With DFT-LDA, we obtain for YAuC2 [Amm2, no. 38] (remark: doubtful: it relaxed to a cell whose proportions differ from the given one's by over 8%) a volume per atom of 13.8 Å³ per atom.

Calculations on Sr4Au6AlGa [Fmm2] with PET-OMAD-S (machine-learned potential) yield a volume per atom of 24.5 Å³ per atom.

With r²SCAN, we obtain for HfZr2TiPt4 [Pm] a volume per atom of 18.3 Å³ per atom.

With r2SCAN+D4, we obtain for beta-InSe [P63/mmc] (+0.5% uniaxial strain along [11-20]) a volume per atom of 30.0 Å³ per atom.

With MACE-MPA-0 (machine-learned potential), we obtain for Ga2Al4P3As3 [Cm, no. 8] a volume per atom of 22.0 Å³ per atom.

With r2SCAN+rVV10, we obtain for Ti4CO5 [C2/m, no. 12] a volume per atom of 10.7 Å³ per atom.

Calculations on Ru3ZnSi2 [P4/mmm, no. 123] with r²SCAN yield a volume per atom of 12.7 Å³ per atom.

With GGA-PBEsol, we obtain for Be3CdHg3S7 [R3m, no. 160] (under uniaxial strain of -1% in the [0001] direction) a volume per atom of 20.1 Å³ per atom.

With r²SCAN, we obtain for BaCaGe4O10 [P1] a volume per atom of 12.1 Å³ per atom.

With r2SCAN+D3(BJ)+SOC, we obtain for Ba3SrNb2O9 [P-3m1] a volume per atom of 15.5 Å³ per atom. Experimentally, Ba3SrNb2O9 (P63/mmc) has a volume of 16.33 Å³/atom (diffraction).

Calculations on BaPd4Bi2 [I4/mcm, no. 140] with r²SCAN yield a volume per atom of 22.4 Å³ per atom.

With r2SCAN+U+rVV10, we obtain for KSrMnI5 [C2/c, no. 15] a volume per atom of 45.0 Å³ per atom.

With r²SCAN, we obtain for FeSn2 [I4/mcm] a volume per atom of 19.2 Å³ per atom. Experimentally, it has a volume of 18.97 Å³/atom (diffraction).

Calculations on ScHf3Al8 [R3m, no. 160] with r²SCAN yield a volume per atom of 17.3 Å³ per atom.

Calculations on Pt2Co3Cu3 [C222, no. 21] with HSE (remark: doubtful: the cell isn't fully relaxed) yield a volume per atom of 13.2 Å³ per atom.

Calculations on FeSi2 [P4/mmm] with r²SCAN yield a volume per atom of 12.2 Å³ per atom. In the lab, FeSi2 (P4/mmm) shows a volume of 12.88 Å³/atom (diffraction).

With r²SCAN, we obtain for Co4GaSn3 [R3, no. 146] a volume per atom of 14.8 Å³ per atom.

Calculations on BaMgPtAg [R3m, no. 160] with r²SCAN yield a volume per atom of 26.2 Å³ per atom.

Calculations on Cr5NiTe8 [P2/m, no. 10] (-1% (001) biaxial strain) with GGA-PBEsol yield a volume per atom of 21.8 Å³ per atom.

With r²SCAN, we obtain for Ba2Sr3Pd [Immm, no. 71] a volume per atom of 51.1 Å³ per atom.

Calculations on Sc8PtCu2 [C2/m] with r²SCAN yield a volume per atom of 20.5 Å³ per atom.

Calculations on CsCl-type MnZn with r²SCAN yield a volume per atom of 14.1 Å³ per atom. In experiments on MnZn (Pm-3m), the volume is 14.47 Å³/atom (diffraction).

Calculations on cubic perovskite strontium ferrate(IV) [Pm-3m, no. 221] with rSCAN yield a volume per atom of 11.2 Å³ per atom.

With r2SCAN+U, we obtain for Co3TeO8 [R-3m, no. 166] a volume per atom of 11.1 Å³ per atom.

Calculations on MgLaAgSi2 [I-4m2] with GGA-PBEsol yield a volume per atom of 19.8 Å³ per atom.

With r2SCAN+SOC, we obtain for HfZrW2Si4 [Pmmm, no. 47] a volume per atom of 15.8 Å³ per atom.

With r2SCAN+rVV10, we obtain for Na2Ge2Se5 [Pna21, no. 33] a volume per atom of 26.3 Å³ per atom. In experiments on it, the volume is 26.54 Å³/atom (293 K, diffraction).

Calculations on Au3SF2 [Immm, no. 71] (under uniaxial strain of +1.6% in the [100] direction) with r2SCAN+D3(BJ) yield a volume per atom of 16.7 Å³ per atom.

Calculations on Ba3Sc2UO9 [P-3m1, no. 164] with r²SCAN yield a volume per atom of 14.9 Å³ per atom.

Calculations on LaAuPd2 [R3m] with OFR2 yield a volume per atom of 21.0 Å³ per atom.

With GGA-PBEsol, we obtain for DyHgPb [F-43m, no. 216] a volume per atom of 28.5 Å³ per atom.

With r²SCAN, we obtain for ScZr4S8 [R-3m, no. 166] a volume per atom of 21.4 Å³ per atom.